DFT results

Within r2SCAN+rVV10, TlPuSe2 (R-3m) is found to have a net magnetic moment of 0.00 μB/atom.
NiB3 (No. 200) was studied in r2SCAN, where its density equals 4.90 g/cm³, its energy above competing phases equals 27 meV/atom, its cohesive energy equals 5.90 eV/atom and its states at Fermi level equals 0.40 per eV per atom.
A (100)-oriented surface of ScTaCo2Bi2 (No. 31) (8.6 Å slab) was studied in HISS+SOC (remark: doubtful: it includes the strain energy of another functional's geometry), where its surface energy equals 1.63 J/m2.
Sc2PdAl (No. 225) was studied in r2SCAN, where its states at the Fermi level equals 0.57 per eV per atom.
Within HSE06, Zn2Sn2S3Se (Cm) is found to have a volume of 25.3 Å³/atom.
C11H9F3N4O2 (P-1) was studied in r2SCAN+rVV10 shifted to the HSE06 gap, where its calculated onset above band gap equals 0.08 eV, its onset of direct absorption at 10 per μm equals 2.53 eV, its direct absorption at 589 nm equals 0.00 per μm and its efficiency of an ideal solar cell 0.5 μm thick by direct absorption equals 8.1 %.
BiInO3 (P-1) was studied in HSE06, where its calculated band gap equals 3.53 eV.
a HfO2 (010) [Pbca]/orthorhombic Gd3NbO7 (010) stack was studied in r2SCAN+rVV10, where its work of separation equals 1.73 J/m², its shortest distance across equals 1.94 Å and its interface dipole equals -0.25 eV.
Ni3PtSi4 (No. 25) was studied in r2SCAN, where its elastic constant (C11) equals 247 GPa, its elastic constant (C12) equals 172 GPa, its elastic constant (C13) equals 129 GPa, its elastic constant (C22) equals 192 GPa, its elastic constant (C23) equals 138 GPa and its elastic constant (C33) equals 419 GPa.
Within PBEsol, Cs2CuAuCl2Br4 (No. 139) (uniaxially strained by -1% along [100]) (remark: doubtful) is found to have a hole mass (harmonic mean over directions) of 0.275 m_e.
NiPt3Si4 (No. 11) was studied in r2SCAN, where its states at Fermi level with spin-orbit coupling equals 0.26 per eV per atom and its cohesive energy with spin-orbit coupling equals 5.44 eV/atom.
B substituting for Ga in Sc2GaAlN4 (Pm) (1 in 4) was studied in HSE06, where its lattice constant a equals 4.449 Å, its lattice constant b equals 3.239 Å, its lattice constant c equals 6.692 Å, its mean distance from the doped site to its 4 nearest neighbours equals 1.669 Å and its change in volume per atom equals -3.873 %.
Within r2SCAN, Ti3PtC (No. 74) (remark: metallic, and in good metals electrons carry most of the heat) is found to have a bulk over shear modulus of 1.92, a longitudinal sound speed of 6.32 km/s, a transverse sound speed of 3.50 km/s, a mean sound speed of 3.90 km/s, a Debye temperature of 480 K and a minimum lattice thermal conductivity of 1.3 W/(m K).
Within r2SCAN, La2Pd4Ga3Bi (P-4m2) is found to have an interband ε2 (0.5 eV) of 79, an interband ε2 (0.75 eV) of 61, an interband ε2 (1 eV) of 37, an interband ε2 (1.25 eV) of 29, an interband ε2 (1.5 eV) of 25 and an interband ε2 (2 eV) of 13.
Na2UF6 (Immm) was studied in r2SCAN+U, where its mean Bader charge (Na) equals 0.92 e, its mean Bader charge (U) equals 2.87 e and its mean Bader charge (F) equals -0.78 e.
A selenium-site vacancy in GeSb2Se4 (No. 166) (Wyckoff 6c, x = 0, y = 0, z = 0.13, in the chemical potential limit that most favors the defect) was studied in r2SCAN+rVV10 with HSE06 band edges (remark: further charges may be stable), where its formation energy with Fermi level at valence band top (charge +2) equals 0.23 eV and its formation energy with Fermi level at valence band top (charge 0) equals 0.73 eV.
Co(C10H8N2)(C2O4) (No. 5) was studied in r2SCAN+rVV10, where its vibrational free energy (50 K) equals 190 meV/atom, its vibrational free energy (100 K) equals 189 meV/atom, its vibrational free energy (200 K) equals 183 meV/atom, its vibrational free energy (298 K) equals 174 meV/atom, its vibrational free energy (600 K) equals 125 meV/atom and its vibrational free energy (1000 K) equals 22 meV/atom.
Within r2SCAN+rVV10, Cs5Nb2S4Cl9 (No. 71) (T = 300 K) is found to have a lattice thermal conductivity within one 100 nm grain (a) of 0.62 W/(m K), a lattice thermal conductivity within one 100 nm grain (b) of 0.44 W/(m K) and a lattice thermal conductivity within one 100 nm grain (c) of 0.55 W/(m K).
Within r2SCAN, Bi4Cu4S9 (No. 62) is found to have a volume of 21.4 Å³/atom. As measured, it has a volume of 21.58 Å³/atom (diffraction).
Within HSE06+SOC, MgZn2N2 (No. 164) is found to have a undoped Seebeck coefficient with scattering by density of states (900 K) of -787 μV/K.
La8Rh5Cu (No. 82) was studied in r2SCAN, where its shear modulus equals 15.0 GPa, its Young's modulus equals 41.4 GPa, its Poisson ratio equals 0.38, its density equals 7.63 g/cm³, its hydrostatic bulk modulus equals 57.3 GPa and its universal anisotropy index equals 0.83.
Ba6MgZn (No. 139) was studied in r2SCAN, where its electrons per atom (filled shells, Ba 5p) equals 6.0, its band centre from the Fermi level (filled shells, Ba 5p) equals -14.59 eV, its electrons per atom (filled shells, Zn 3d) equals 10 and its band centre from the Fermi level (filled shells, Zn 3d) equals -7.10 eV.
F on O's site in Ag6Mo10O33 (P-1) (site 2i at 0.11 0.67 0.02, in equilibrium with the phases into which the crystal would decompose) was studied in r2SCAN with HSE06 band edges (remark: further charges may be stable), where its formation energy with Fermi level in mid gap equals 0.51 eV.
Pd8CuBi2 (No. 12) was studied in r2SCAN, where its states at the Fermi level equals 0.47 per eV per atom.